We ran r2SCAN on 2H-PbI₂ and found that its optical permittivity ε_opt is 5.66. Experiment gives PbI2 (P-3m1) an electronic permittivity of 6.1 (2H, in the basal plane). When rhombohedral Bi₂(CN₂)₃ (#167) is calculated with r2SCAN, the optical permittivity ε_opt is 5.17, the frequency of the lowest Γ-point optical mode is -20 cm⁻¹, the highest Γ-point phonon frequency including LO–TO splitting is 2200 cm⁻¹ and the zero-frequency birefringence is 1.54. We ran r2SCAN on hexagonal lead fluoride PbF₂ (#189) and found that its optical permittivity ε_opt is 3.61, its lowest optic-mode frequency ω_opt,min is -63 cm⁻¹ and its highest Γ-point phonon frequency including LO–TO splitting is 366 cm⁻¹. Experiment gives PbF2 (phase not stated) an electronic permittivity of 3.08. When Pb2BrCl3 (Pn-3m) is calculated with r2SCAN, the optical permittivity ε_opt is 4.51. When rhombohedral radium palladium zirconium oxide Ra₂PdZrO₆ (#166) is calculated with r2SCAN, the optical permittivity ε_opt is 5.47, the lowest optic-mode frequency ω_opt,min is 68 cm⁻¹, the highest Γ-point phonon frequency including LO–TO splitting is 728 cm⁻¹, the refractive index for light polarised along the slowest principal axis is 2.46 and the largest principal Born effective charge of Zr is 9.51 e. We ran r2SCAN on orthorhombic barium gallium selenide Ba₅Ga₂Se₈ (#64) and found that its optical permittivity ε_opt is 5.69. When rhombohedral lead bismuth sulfide PbBi₂S₄ (#166) is calculated with PBEsol, the optical permittivity ε_opt is 14.60, the frequency of the lowest Γ-point optical mode is 32 cm⁻¹ and the highest Γ-point phonon frequency including LO–TO splitting is 250 cm⁻¹. When monoclinic YBi₂O₃Cl₃ (#11) is calculated with r2SCAN, the optical permittivity ε_opt is 4.83. When monoclinic Pb₂CdO₂I₂ (#12) is calculated with r2SCAN, the optical permittivity ε_opt is 5.78. When orthorhombic sodium vanadium oxide Na₃VO₄ (#31) is calculated with r2SCAN, the optical permittivity ε_opt is 2.55, the lowest optic-mode frequency ω_opt,min is 90 cm⁻¹, the highest Γ-point phonon frequency including LO–TO splitting is 904 cm⁻¹ and the 1/ε_∞ − 1/ε_0 is 0.191. When K2Nb2Si3O12 (C2/c) is calculated with r2SCAN, the optical permittivity ε_opt is 3.36, the lowest optic-mode frequency ω_opt,min is 53 cm⁻¹, the highest Γ-point phonon frequency including LO–TO splitting is 1117 cm⁻¹ and the width of the negative-permittivity region between 770 and 1250 cm⁻¹ is 100 cm⁻¹. We ran HSE06 on rhombohedral lutetium scandium oxide Lu₃ScO₆ (#148) and found that its optical permittivity ε_opt is 3.67, its frequency of the lowest Γ-point optical mode is 87 cm⁻¹ and its highest Γ-point phonon frequency including LO–TO splitting is 661 cm⁻¹. When Lu2Se2ClF (Cmcm) is calculated with r2SCAN, the optical permittivity ε_opt is 4.68. When ZrRhBi (F-43m) is calculated with r2SCAN, the optical permittivity ε_opt is 17.29, the frequency of the lowest Γ-point optical mode is 159 cm⁻¹ and the highest phonon frequency is 226 cm⁻¹. When rhombohedral cesium niobium technetium oxide Cs₂Nb₃TcO₁₂ (#160) is calculated with r2SCAN, the optical permittivity ε_opt is 5.00, the frequency of the lowest Γ-point optical mode is 38 cm⁻¹ and the highest Γ-point phonon frequency including LO–TO splitting is 928 cm⁻¹. We ran r2SCAN on trigonal BiTeI (#156) and found that its optical permittivity ε_opt is 10.47. Measurements on it find an electronic permittivity of 19 (in the basal plane). When monoclinic LaBrCl₂ (#11) is calculated with r2SCAN, the optical permittivity ε_opt is 3.83. We ran r2SCAN on triclinic lithium thallium beryllium chloride LiTlBeCl₆ (#1) and found that its optical permittivity ε_opt is 3.61. We ran r2SCAN on rhombohedral Pb₂ThGe₂O₈ (#166) and found that its optical permittivity ε_opt is 4.82. When Ba(BF4)F (P3) is calculated with r2SCAN, the optical permittivity ε_opt is 2.16. We ran r2SCAN on monoclinic AgSb₂Se₃Br (#12) and found that its optical permittivity ε_opt is 13.62. We ran r2SCAN on monoclinic KGe₅As₅P₂ (#14) and found that its optical permittivity ε_opt is 9.10. We ran PBE on rhombohedral bismuth telluride Bi₂Te₃ (#166) and found that its optical permittivity ε_opt is 24.17, its frequency of the lowest Γ-point optical mode is 35 cm⁻¹, its highest Γ-point phonon frequency including LO–TO splitting is 137 cm⁻¹, its average transverse effective charge of bismuth is 5.53 e and its refractive index for light polarised along the slowest principal axis is 5.31. As measured, it has an electronic permittivity of 50 (along c). When monoclinic lanthanum bismuth telluride LaBiTe₃ (#12) is calculated with r2SCAN, the optical permittivity ε_opt is 11.69.